P63/mmc Re(0001) on Fd-3m MgAl2O4(111) / r²SCAN+rVV10 with HSE06 band edges (remark: this method failed a lab check: a barrier's change between two metals on one substrate) / electron barrier 2.80 eV / hole barrier 4.47 eV
Ga$_{4}$B$_{3}$Sb$_{7}$ in R3m, no. 160 / MS1 (remark: doubtful: it includes the strain energy of another functional's geometry) / formation energy 0.2 eV/atom
AgCu$_{2}$Sr in R3m, no. 160 / DFT-r2SCAN / width of hyperbolic range 0.00 eV / mean interband ε2 from 800 to 2500 nm 38
InCu$_{4}$ in Imma, no. 74 / DFT-r2SCAN / width of hyperbolic range 0.00 eV / mean interband ε2 from 800 to 2500 nm 24
AlB in R$\bar{3}$m, no. 166 / DFT-r2SCAN / resistivity at 300 K of a square wire 8 nm wide in r2SCAN 11.2 μΩ cm
N in C222$_{1}$, no. 20, P = 3 GPa / r²SCAN+D3(BJ)-ATM / calculated band gap 7.3 eV; vs measured: N2 (Pa-3): optical gap = 8.5 eV (film, 6 K, VUV absorption)
Co$_{3}$CuO$_{6}$(13$\bar{3}$) slab in C2/m, no. 12 / DFT-r2SCAN / surface energy 0.9 J/m2
Al$_{3}$PdSr$_{3}$Si$_{2}$ in P$\bar{6}$2m, no. 189 / DFT-r2SCAN / field gradient Vzz (Sr) 2.09 ×10²¹ V/m² / field gradient's asymmetry (Sr) 0.03 / quadrupole coupling size (Sr) 15.4 MHz / highest NQR line (Sr) 2.57 MHz / field gradient Vzz (Pd) -1.96 ×10²¹ V/m² / field gradient's asymmetry (Pd) 0.00
PdSeO$_{4}$ in C2/c, no. 15 / DFT-PBEsol / lowest optical phonon at the zone centre (negative if imaginary) 94.69 cm⁻¹
W$_{4}$S$_{3}$Se$_{5}$ in P3m1, no. 156, (0001)-plane biaxial strain: -1.2% / PET-OMAD-S+D3(BJ) (machine-learned potential) / lowest optical phonon at the zone centre (negative if imaginary) 21.76 cm⁻¹
Ni$_{2}$SrSi in R$\bar{3}$m, no. 166 / DFT-r2SCAN / bulk modulus 86 GPa
InGeO in P2/m, no. 10 / DFT-r2SCAN / density 5.65 g/cm³ / energy above competing phases 12 meV/atom / cohesive energy 4.06 eV/atom
Au$_{2}$Sr$_{2}$Sb in C2/m, no. 12 / r²SCAN+rVV10 / mean Bader basin volume (Sr) 20.3 Å³ / mean Bader basin volume (Au) 34.0 Å³ / mean Bader basin volume (Sb) 35.1 Å³
ZrHf$_{3}$N$_{4}$ in Pmm2, no. 25, in the unit cell of Hf$_{3}$TiN$_{4}$ / DFT-r2SCAN / mean distance to the nearest neighbour 2.226 Å / mean distance from the Zr site to its 6 nearest neighbours 2.249 Å
Ta2Pd2GeSi in Pmc21 / DFT-PBEsol / density of states within about 0.4 eV of the Fermi level 0.525 states/eV per atom / shear modulus (Hill average) 77.71 GPa / Young's modulus (Hill average) 207.8 GPa / Poisson's ratio (Hill average) 0.337 / longitudinal speed of sound in a polycrystal 5.057 km/s / transverse speed of sound in a polycrystal 2.507 km/s
GeAs4Se7 in P-3m1 / rev-vdW-DF2 / density 5.57 g/cm³ / energy above competing phases 5 meV/atom